Computed values

Within r²SCAN, GeMgRu [Pnma] is found to have a D(E_F) of 0.41 per eV per atom.

Within r²SCAN, NaTbS2 [R-3m] (at 300 K) is found to have a lattice thermal conductivity κ_L in the a direction of 5.1 W/m·K, a b-axis lattice thermal conductivity of 5.1 W/m·K and a κ_ph ∥ c of 2.2 W/m·K.

Bi2NiO6 [P4_2/mnm] was studied in r²SCAN, where its absolute value of the spin moment μ_S at the Ni site (SOC included) equals 1.58 μB.

AlAu8Hf2 [Immm] was studied in r²SCAN, where its electric field gradient (EFG) V_zz at aluminum nuclei equals 3.94 ×10²¹ V/m² and its aluminum electric field gradient (EFG) asymmetry parameter equals 0.31.

I-42d AgInS2(110) with a Pm-3m YPd3(110) overlayer was studied in r2SCAN+rVV10, where its smallest cross-interface atomic separation equals 2.62 Å and its interfacial dipole energy equals -1.78 eV.

Fe6NSn2 [I4/mmm] was studied in r²SCAN, where its max. atomic moment equals 2.73 μB, its μ_0M_s equals 0.00 T, its Fermi-level spin polarization magnitude equals 0.00 % and its ferromagnetic stabilization energy relative to the lowest competing magnetic order equals -83.2 meV per magnetic atom.

Within r2SCAN+rVV10 with HSE06 band edges, Fddd Ag2SO4(011) on R-3m NaTmS2(10-14) (remark: 4f levels left out) is found to have an E_v(Ag2SO4) - E_v(NaTmS2) of -0.66 eV and an E_c(Ag2SO4) - E_c(NaTmS2) of -0.66 eV.

Au2GaSc3 [P4/mmm] was studied in r²SCAN, where its spectral width of the indefinite-permittivity range equals 0.00 eV and its average interband contribution to Im(ε) in the 800–2500 nm range equals 31.

Within r2SCAN+U, Ba4CrO12Ta3 [Im-3m] is found to have a DOS(E_F) (with SOC) of 0.19 per eV per atom.

FeO5PdSb [P2/m] was studied in r2SCAN+U+rVV10, where its max. atomic moment equals 4.01 μB, its μ_0M_s equals 0.00 T and its ferromagnetic stabilization energy relative to the lowest competing magnetic order equals -29 meV per magnetic atom.

Mn5S6 [P-31c] was studied in SevenNet-l3i5 (machine-learned potential) (remark: not the ground state), where its lowest ω_opt(Γ) (< 0 if imaginary) equals 69.06 cm^-1.

GaN3Sr3 [P6_3/m] was studied in r2SCAN shifted to the HSE06 gap, where its zero-frequency electronic refractive index equals 2.42, its electronic contribution to the dielectric constant equals 5.85, its optical constant n at 589 nm equals 2.72, its optical birefringence (λ → ∞) equals 0.427, its birefringence Δn at 589 nm equals 0.624 and its lowest photon energy with direct absorption coefficient α_dir ≥ 1 μm⁻¹ equals 1.75 eV.

CaGe2MgO6 [C2/c] was studied in r²SCAN, where its Fröhlich α (electrons) equals 1.85, its conduction-band polaron binding energy equals 129 meV, its effective mass of the electron polaron equals 0.58 m0, its Frohlich coupling strength for holes equals 5.55 and its mean LO phonon frequency ω_LO equals 68 meV.

Si3C3H [R-3m] was studied in r2SCAN+rVV10, where its volume equals 10.2 A^3/atom.

Within r2SCAN+U, Mo3O8Zn2 [P6_3mc] (absolute temperature 600 K) is found to have a phonon frequency below which 50% of the heat is carried of 70 cm^-1 and a phonon frequency below which 90% of the heat is carried of 135 cm^-1.

titanium(IV) oxide(B) (uniaxially strained by +1.5% along [001]) was studied in r2SCAN+D3(BJ)-ATM, where its orientationally averaged electronic relative permittivity ε_r,∞ equals 5.514 and its isotropically averaged refractive index n(λ → ∞) equals 2.348. Measurements on unstrained TiO2 (P42/mnm) find an electronic permittivity of 6.34 (average over crystal directions). Measurements on unstrained TiO2 (phase not stated) find a refractive index of 2.584 (single crystal).

Within r²SCAN, In3NbPt12 [P4/mmm] is found to have an E_f of -0.54 eV per atom.

As2Ni8Sb [C2/m] was studied in r²SCAN, where its DOS(E_F) (with SOC) equals 0.45 per eV per atom.

Within r²SCAN, CuLiNp2O2Te2 [P-4m2] is found to have a magnitude of C_Q(Cu) of 4.20 MHz, a highest nuclear quadrupole resonance frequency of copper of 2.20 MHz, an electric field gradient (EFG) V_zz at tellurium nuclei of -12.3 ×10²¹ V/m² and a tellurium electric field gradient (EFG) asymmetry parameter of 0.22.

Within HSE, the Ti_Hf× defect (site 2 of 2) in Hf2O8TiV [Pmmm] (36 atoms per supercell) is found to have a calculated energy gap between occupied and unoccupied states of 2.403 eV, a net μ_spin per cell of 3 μB and a largest local spin magnetic moment μ_spin of 0.911 μB.

Within r²SCAN, Au6Sb2Sn [Fdd2] is found to have an occupation n_5s per Sb atom of 1.8, a centre of gravity of the occupied Sb 5s states with respect to the Fermi energy of -9.58 eV, an occupation n_5p per Sb atom of 3.5 and a centre of gravity of the occupied Sb 5p states with respect to the Fermi energy of -3.80 eV.

Within PET-OMat-S (machine-learned potential), AlP5Sb4 [I-4m2] (remark: without LO-TO splitting) is found to have an ω_max(Γ) of 403 cm^-1.

Within r2SCAN+rVV10, Mo3S5Te [P31m] is found to have a lowest ω_opt(Γ) (< 0 if imaginary) of -73.08 cm^-1.

Within r2SCAN+rVV10, Fd-3m Si(100) with a P-43m Cu3NbSe4(100) overlayer is found to have a smallest cross-interface atomic separation of 2.42 Å.